We ran DFT-r2SCAN on BaSrCa2Rh [P4/mmm, tetragonal] and found that its mean Bader charge (Ba) is 0.79 e, its mean Bader charge (Sr) is 0.09 e, its mean Bader charge (Ca) is 0.99 e and its mean Bader charge (Rh) is -2.86 e. When Ca4TcN5 [I4] is calculated with DFT-r2SCAN, the electrons per atom (filled shells, Tc 4d) is 4.6, the band centre from the valence band top (filled shells, Tc 4d) is -4.21 eV, the electrons per atom (filled shells, N 2p) is 4.4 and the band centre from the valence band top (filled shells, N 2p) is -1.81 eV. When P63/mmc MoS2(0001) on R-3 ZnSnF6(01-12) is calculated with r2SCAN+rVV10 with HSE06 band edges, the valence offset (film less substrate) is 5.95 eV and the conduction offset (film less substrate) is 1.07 eV. When Ag2OF [P2_1/c, monoclinic] is calculated with DFT-r2SCAN, the calculated band gap is 0.46 eV. We ran r2SCAN+rVV10 with HSE06 band edges on Cu2InAlTe4 [I-4, tetragonal] and found that its p type limit above valence band is -0.28 eV and its n type limit below conduction band is 0.82 eV. When Ce2TeF4 [R-3m, rhombohedral] is calculated with r2SCAN+U, the formation energy is -3.86 eV per atom. When Tl2Ag2HfSe4 [C2/m, monoclinic] is calculated with r2SCAN+rVV10 shifted to the HSE06 gap, the refractive index at 589 nm (along b) is 3.59, the refractive index at 589 nm (nearly perpendicular to the ab plane) is 3.66 and the refractive index at 589 nm (at 3° from a) is 4.38. When Sc4Pt2In5 [P2/m] is calculated with DFT-r2SCAN, the interband ε2 (0.5 eV) is 74, the interband ε2 (0.75 eV) is 47, the interband ε2 (1 eV) is 37, the interband ε2 (1.25 eV) is 31, the interband ε2 (1.5 eV) is 26 and the interband ε2 (2 eV) is 17. When Se [R-3m] (at 4 GPa) is calculated with DFT (LDA), the volume is 21.1 Å³ per atom. Experiment gives Se (P21/c) at ambient pressure a volume of 29.81 Å³/atom (299 K, diffraction). When ZnO [P6_3/mmc, hexagonal] is calculated with DFT-HSE06, the calculated least direct gap is 2.48 eV. In experiments on ZnO (P63mc), the band gap is 3.2 eV (bulk). When Na2Sm2PaS6 [C2/m] is calculated with r2SCAN+rVV10, the hole mass (at 7° from a) is 15 m_e and the hole mass (along b) is 26 m_e. We ran HSE06, as a correction to r2SCAN+rVV10 on the (100) surface of CsCrV2O7 [P2/c, monoclinic] and found that its surface ionisation energy by HSE06 is 4.53 eV and its surface electron affinity by HSE06 at the most stable face is 1.45 eV. When C12H9BrN2 [P-1, triclinic] is calculated with r2SCAN+rVV10 shifted to the HSE06 gap, the onset of direct absorption at 1 per μm is 3.02 eV, the calculated onset above band gap is 0.07 eV, the onset of direct absorption at 10 per μm is 3.11 eV, the direct absorption at 589 nm is 0.00 per μm and the efficiency of an ideal solar cell 0.5 μm thick by direct absorption is 4.4 %. We ran r2SCAN+SOC on CuInSn6 [R-3, rhombohedral] and found that its calculated band gap is 0.00 eV. We ran RPBE on the (0001) surface of 1T-RhTe2 [P-3m1] and found that its adsorption energy of H by RPBE is 0.55 eV, its adsorption energy of N by RPBE is 2.78 eV and its adsorption energy of H less that of N by RPBE is -2.229 eV. We ran r2SCAN+rVV10 on CsLa3CBr6 [C2/m] and found that its electrons per atom (filled shells, C 2p) is 3.0, its band centre from the valence band top (filled shells, C 2p) is -3.88 eV, its electrons per atom (filled shells, Br 4p) is 5.4 and its band centre from the valence band top (filled shells, Br 4p) is -5.08 eV.